DFT results

1. Ir3Li in P63/mmc, #194: DFT (r2SCAN) theoretical density 17.97 g cm⁻³, E_hull (compound itself excluded from the hull) 230 meV atom⁻¹, E_coh 5.71 eV per atom, N(E_F) 0.90 per eV per atom
2. Al2CaS4 in I422, #97, -0.8% uniaxial deformation along [100]: DFT (r2SCAN) calculated E_g^dir 4.199 eV; vs experiment: unstrained Al2CaS4 (Fddd): band gap 4.63 eV (single crystal, 300 K, optical energy gap)